DFT results

Q: What does r2SCAN meta-GGA give for AsEuLi (Pnma)?
A: The log-log slope of magnetic moment versus volume is -0.01 and the bulk modulus (K) is 41.8 GPa.

Task: estimate the GGA-PBE result for β-Cl₄Se (remark: it relaxed far from the starting structure).
Answer: volume 36.3 Å^3/atom
When it is measured, the volume is 27.18 Å³/atom (diffraction).

Q: What does r2SCAN+rVV10 with HSE06 band edges give for a S vacancy in Cu₂HgSSiTe₃ (Cm) (optimal growth conditions for forming the defect)?
A: The energy of formation for net charge 0 with the electron chemical potential at the VBM is 1.05 eV, the energy of formation for net charge -1 with the electron chemical potential at the VBM is 1.88 eV and the energy of formation for net charge -2 with the electron chemical potential at the VBM is 2.72 eV.

Q: What does r2SCAN meta-GGA give for LaAu3Zn2 (Cmcm)?
A: The ΔE_f is -0.59 eV per atom.

Q: What does r2SCAN+U give for AsFeO₆V (P4₂nm) (T/K = 600)?
A: The phonon frequency below which 50% of the heat is carried is 101 1/cm and the phonon frequency below which 90% of the heat is carried is 274 1/cm.

Q: What does r2SCAN with spin–orbit coupling give for holes in Ag2MgSiS4 (I-4)?
A: The absolute Seebeck coefficient S(T = 300 K) at doping level N = 1e+18 cm⁻³ is 644 μV K⁻¹, the absolute Seebeck coefficient S(T = 300 K) at doping level N = 1e+19 cm⁻³ is 447 μV K⁻¹, the absolute Seebeck coefficient S(T = 300 K) at doping level N = 1e+20 cm⁻³ is 258 μV K⁻¹ and the absolute Seebeck coefficient S(T = 300 K) at doping level N = 1e+21 cm⁻³ is 111 μV K⁻¹.

Task: estimate the r2SCAN meta-GGA result for GaMgNiSc (F4̄3m).
Answer: ΔE_f -0.38 eV per atom

Task: estimate the r2SCAN+rVV10 shifted to the HSE06 gap result for NiPS₃ (C2/m).
Answer: refractive index at 589 nm normal to the ab plane 2.44, index of refraction for b-polarized light (589 nm) 3.04 and real part of the refractive index for E ∥ a at 589 nm 3.07

Task: estimate the SCC-DFTB+LJ (tight binding) result for C₄₆H₄₄N₆O₂ (P1̄).
Answer: computed energy band gap 0.71 eV

Task: estimate the r2SCAN with spin–orbit coupling result for holes in AgTiF5 (Immm).
Answer: absolute Seebeck coefficient S(T = 300 K) at doping level N = 1e+18 cm⁻³ 761 μV K⁻¹, absolute Seebeck coefficient S(T = 300 K) at doping level N = 1e+19 cm⁻³ 563 μV K⁻¹, absolute Seebeck coefficient S(T = 300 K) at doping level N = 1e+20 cm⁻³ 366 μV K⁻¹ and absolute Seebeck coefficient S(T = 300 K) at doping level N = 1e+21 cm⁻³ 181 μV K⁻¹

Q: What does r2SCAN meta-GGA give for Ca₂O₁₆Zr₇ (R3̄)?
A: The root-mean-square displacement of Ca along one axis at 298 K is 0.085 Å, the root-mean-square displacement of Zr along one axis at 298 K is 0.057 Å and the root-mean-square displacement of O along one axis at 298 K is 0.076 Å.

Task: estimate the r2SCAN meta-GGA result for H₇Na₅O₁₈Se₄ (P1̄).
Answer: C44 16.0 GPa, C55 20.5 GPa, C66 15.0 GPa, C14 0.7 GPa, C15 2.0 GPa and C16 -1.1 GPa